Computed values

Within r²SCAN, Co2MnGe [#123] is found to have a mean atomic volume of 11.6 Å³/atom. Within rev-vdW-DF2, Li2PdSb [F-43m] is found to have a mean atomic volume of 16.6 Å³/atom. Within BEEF-vdW, Li7Cu [Fm-3m] is found to have a mean atomic volume of 17.1 Å³/atom. Within optB86b-vdW, Ca2Ti [#13] is found to have a mean atomic volume of 29.7 Å³/atom. BaYSi4 [P6/mmm] was studied in PET-OMat-S (machine-learned potential), where its mean atomic volume equals 22.2 Å³/atom. Na3ScCl6 [P-31c] (no spin) was studied in r2SCAN+rVV10, where its mean atomic volume equals 24.3 Å³/atom. Experimentally, MgAlO(BO3) (Pnma) has a volume of 8.66 Å³/atom (diffraction). MgAlO(BO3) [Pnma] was studied in r²SCAN, where its mean atomic volume equals 8.9 Å³/atom. Within r2SCAN+rVV10, CsIn2ZrCl8 [#2] is found to have a mean atomic volume of 30.7 Å³/atom. CdMnSe2 [#33] was studied in r2SCAN+rVV10, where its mean atomic volume equals 26.5 Å³/atom. Within vdW-DF-C09, Ti2SSeTe2 [P3m1] is found to have a mean atomic volume of 23.4 Å³/atom. Within HSE, AlTeI [#61] is found to have a mean atomic volume of 41.5 Å³/atom. When CaTa4O11 (P6322) is measured, the volume is 12.84 Å³/atom (diffraction). Within HSE, calciotantite (CaTa4O11) is found to have a mean atomic volume of 12.8 Å³/atom. D022 NbAl3 was studied in DFT-LDA, where its mean atomic volume equals 15.4 Å³/atom. Within r²SCAN, HfVAl6 [P4/mmm] is found to have a mean atomic volume of 15.7 Å³/atom. Within HSE, BaPbAl4S8 [#89] is found to have a mean atomic volume of 24.4 Å³/atom. Within GGA-PBEsol, ordered Mg0.25Hg0.75S0.25Se0.5Te0.25 [#8] (-2.4% isotropic strain within the (100) plane) is found to have a mean atomic volume of 27.8 Å³/atom.